Calculated properties

formula, symmetry, case, functional, remark, result, experiment
orthorhombic ordered Cd0.75Zn0.25O, Pmn21, holes, HSE06 + spin-orbit coupling, -, thermopower S with 1e+18 carriers/cm³ at 300 K 615 μV/K; thermopower S with 1e+19 carriers/cm³ at 300 K 418 μV/K; thermopower S with 1e+20 carriers/cm³ at 300 K 230 μV/K; thermopower S with 1e+21 carriers/cm³ at 300 K 87 μV/K, -
rhombohedral V7Mo, R-3m, -, r2SCAN, -, V/N 13.6 A^3/atom, -
SbTlF6, R-3, -, SevenNet-l3i5 (machine-learned potential), -, formation enthalpy -2.35 eV/atom, -
monoclinic Hf3Zr2In2, C2/m, -, r2SCAN, -, density of states at the Fermi energy including spin-orbit interaction 0.73 per eV per atom, -
orthorhombic C10H6Br2O, P212121, -, r2SCAN+rVV10, -, energy above the convex hull 211 meV per atom; cohesive energy per atom 5.17 eV/atom; mass per unit volume 2.23 g/cm^3, -
tetragonal CoPt2 (101), I4/mmm, a half-occupied layer of Co termination above Pt, r2SCAN, -, outward relaxation of surface Co atoms relative to the slab center -0.32 angstrom, -
orthorhombic SrPtAl2 (100), Cmcm, SrPtAl2 termination above SrPtAl2, r2SCAN, -, electron work function 4.02 eV, -
C13H10CdFNO5, P-1, "(-111) surface, ending in O (out of C2O2) over CHO (out of C2H5O2F), CH4OF (out of C2H5O2F), C2O (out of C2O2) and 2 C, from the bulk band edges", HSE06, -, E_vac − E_VBM 7.63 eV, -
tetragonal Na4NpO5, I4/m, -, r2SCAN+rVV10, -, B_0 63 GPa, -
orthorhombic Pd(IO3)2, Pbca, -, "r2SCAN, corrected for spin-orbit coupling", -, formation enthalpy -0.29 eV/atom, -
triclinic C6H10N4O, P-1, -, PET-OMAD-S+D3(BJ) (machine-learned potential), -, V/N 9.5 A^3/atom, "volume 10.34 Å³/atom (123 K, diffraction)"
Cmcm YBO3(100)/Fm-3m RaF2(110), -, -, r2SCAN+rVV10 with HSE06 band edges, -, VBO (film relative to the substrate) 1.66 eV; CBO (film relative to the substrate) 0.97 eV, -
monoclinic Tl2HSeBr, P21/m, "+2.4% (001) biaxial strain, out-of-plane dimension fixed", PBEsol, -, lowest optical-branch frequency at the BZ center (negative for an imaginary mode) 17.26 cm-1; mean high-frequency relative permittivity 7.200; polarization-averaged long-wavelength refractive index 2.683, -
Lu, R-3m, -, r2SCAN, -, number of electrons in occupied 5d states per Lu atom 2.1; occupied Lu 5d band centre relative to E_F -1.23 eV; number of electrons in occupied 4f states per Lu atom 14; occupied Lu 4f band centre relative to E_F -5.03 eV, -
triclinic CuSnF6, P-1, -, r2SCAN, -, energy above the convex hull 0.0 meV per atom; cohesive energy per atom 3.93 eV/atom; mass per unit volume 4.68 g/cm^3; formation energy per atom including spin-orbit coupling -2.373 eV/atom, -
La4PdIn3, P4/mmm, -, r2SCAN, -, real part ε_1 of the complex permittivity for 633 nm light -2.3; imaginary permittivity ε″ at 633 nm 22, -
hexagonal RbYTe2, P63/mmc, -, r2SCAN+rVV10 and r2SCAN, -, electron Fröhlich coupling constant 1.56; polaronic binding energy of a conduction electron 34 meV; polaron-renormalized electron effective mass 0.70 m0, -
orthorhombic Sr4MnTiO8, Cmmm, "neutral vacancy on the Ti sublattice, titanium chemical potential at its upper limit", r2SCAN+U, -, change in net magnetic moment 2 μ_B, -
tetragonal Na2CaHfH8, I-4, -, r2SCAN + spin-orbit coupling, -, r2SCAN gap with SOC 2.79 eV, -
tetragonal Cs2CrCl4, I4/mmm, -, r2SCAN+U+rVV10, -, V/N 30.8 A^3/atom, -
orthorhombic Nd2Ni2Al (011), Immm, Nd termination above Ni, r2SCAN, -, average surface stress (f_xx + f_yy)/2 (positive in tension) 1.6 N/m, -
orthorhombic Ag2GeTe3, Imm2, -, PBEsol, without LO-TO splitting, highest phonon wavenumber at q = 0 (without LO–TO splitting) 220 cm-1, -
cubic MgZrCo4, F-43m, -, r2SCAN, doubtful, formation enthalpy -0.17 eV/atom, -
orthorhombic Hg2CdSeS2, Cmc21, -, r2SCAN+rVV10, -, NN Cd–S separation 2.53 angstrom; NN Hg–S separation 2.55 angstrom; NN Cd–Se separation 2.64 angstrom, -
Au(001) on BaO-ended BaZrO3(001) (cubic perovskite structure), -, -, r2SCAN+rVV10, -, interfacial separation 2.67 angstrom, -
tetragonal WMo2Cr, P4/mmm, -, r2SCAN, -, CIE L* 82; redness (a*) -2; colour coordinate b* 1; metric chroma C*_ab 2, -
hexagonal FeTi3N2, P63/mmc, "double counting: following, bands: pbesol, kelvin: 600", PBEsol+DMFT at 600 K, -, "spectral weight on magnetic ions normalised to the total at the poorer edge of the DMFT energy gap, assigned 0 if there is no gap or a broad band sets it 0.00 %", -
monoclinic Bi2MgCoO6, P21/c, -, r2SCAN+U, -, average atomic basin volume of bismuth from Bader analysis 15.7 Å³; average atomic basin volume of magnesium from Bader analysis 4.5 Å³; average atomic basin volume of cobalt from Bader analysis 7.0 Å³; average atomic basin volume of oxygen from Bader analysis 11.8 Å³, -
trigonal Ag3In2, P-3m1, -, r2SCAN, -, product of resistivity and electron mean free path along the c direction 15.47 10⁻¹⁶ Ω m², -
Ca4N2ClI, R-3m, "(11-20) surface, 7.4 Å film", SOGGA, -, E_vac − E_VBM 3.28 eV, -
rhombohedral Sr4MgIn3, R-3m, -, r2SCAN, -, stiffness coefficient c11 61.4 GPa; stiffness coefficient c12 15.5 GPa; stiffness coefficient c13 7.8 GPa; stiffness coefficient c33 69.2 GPa; stiffness coefficient c44 16.0 GPa; stiffness coefficient c14 -9.8 GPa, -
tetragonal MgGa2Al2 (100), I4/mmm, film 8.2 angstroms in thickness, HSE06, doubtful, mean density of states in a window of roughly ±0.2 eV centred on E_F 0.301 states/eV per atom, -